According to r²SCAN, Pd5Mg4Ca (No. 123) has a Ca-site Vzz of -3.83 ×10²¹ V/m², a Ca quadrupolar asymmetry parameter ηQ of 0.00, an abs(CQ) for Ca of 3.78 MHz and a maximum calcium nuclear quadrupole resonance (NQR) frequency of 0.810 MHz. According to r2SCAN+rVV10, GaCsS2-mC16 (No. 15) has a Cs phonon band center of 52 1/cm, a Ga phonon band center of 185 1/cm and a S phonon band center of 228 1/cm. At the r²SCAN level, Ru3Mn2V (No. 123) shows a 3d-projected local density of states at the Fermi level per eV per vanadium atom of 0.36, a 3d-projected local density of states at the Fermi level per eV per manganese atom of 0.22 and a 4d-projected local density of states at the Fermi level per eV per ruthenium atom of 0.37. According to r2SCAN+U, double perovskite MoNiBa2O6 (No. 225) has a Mo quadrupolar asymmetry parameter ηQ of 0.00, an abs(CQ) for Mo of 0.039 MHz, a maximum molybdenum nuclear quadrupole resonance (NQR) frequency of 0.012 MHz, an O-site Vzz of 3.61 ×10²¹ V/m², an O quadrupolar asymmetry parameter ηQ of 0.00 and an abs(CQ) for O of 2.23 MHz. At the r2SCAN+rVV10 level, the hexagonal Ru(10-11)/monoclinic YTaO4(001) interface (remark: this method failed a lab check: work of separation) shows an ideal work of separation of 1.61 J m⁻². At the r2SCAN+rVV10 level, C10H18CoN2O8 (P21/c) shows a magnetic polarization J of 0.10 T. According to GFN1-xTB (tight binding), SiGe4C (No. 156) (external pressure of 3 GPa) has a lowest zone-center optical phonon frequency (negative if imaginary) of 42.97 1/cm. At the r²SCAN level, Y2Ga6Al (P-3m1) shows a density of states at the Fermi level of 0.29 per eV per atom. According to HSE06, In2Al4As5Sb (P3m1) (at 4 GPa) has a calculated E_gap of 1.3 eV. According to r2SCAN+rVV10, LaSeCl (No. 62) (300 K) has an a-axis phonon thermal conductivity κph of 2.6 W/m·K, a b-direction phonon thermal conductivity kph of 2.5 W/m·K and a lattice thermal conductivity along [001] of 2.3 W/m·K. According to r²SCAN, the (01-13) surface of Li2BaSrSb2 (P-3m1) has an E_surf of 0.6 J m⁻². At the r²SCAN level, ZnCu4Zr5 (No. 123) shows a 11 component of the elastic stiffness tensor in Voigt notation of 157 GPa, a 12 component of the elastic stiffness tensor in Voigt notation of 104 GPa, a 13 component of the elastic stiffness tensor in Voigt notation of 102 GPa, a 33 component of the elastic stiffness tensor in Voigt notation of 154 GPa, a 44 component of the elastic stiffness tensor in Voigt notation of 48.5 GPa and a 66 component of the elastic stiffness tensor in Voigt notation of 49.4 GPa. At the HSE06 level, NaCsGeF6 (No. 57) shows a calculated direct gap Eg^dir of 8.51 eV and a calculated SOC-corrected band gap of 8.48 eV. At the r2SCAN+rVV10 level, MoBi2O6 (No. 29) shows a V/N of 13 A^3/atom. Experimentally, it has a volume of 13.64 Å³/atom (diffraction). At the r2SCAN with spin–orbit coupling level, Ga2Co3Ta (No. 164) shows an orbital moment per Ga atom (M ∥ c) of -0.002 Bohr magnetons and an orbital moment μL of Ga for spins parallel to the a axis of -0.002 Bohr magnetons. According to r²SCAN, glassy Hf0.61Sc0.39O1.805 (remark: a learned potential made the glass) has an ε(0) of 20.127.